r2SCAN predicts that DyNi4As2 (P42/mnm) has a volume of 13.8 Å³ per atom.
r2SCAN gives Li4GeSe4 (Cmcm) a volume of 21.9 Å³ per atom.
Experiment gives BaPbF6 (R-3m) a volume of 15.08 Å³/atom (diffraction). r2SCAN+D3(BJ) predicts that rhombohedral BaPbF6 (No. 148) has a volume of 14.7 Å³ per atom.
r2SCAN gives trigonal MnCoAs2 (No. 164) a volume of 15.4 Å³ per atom.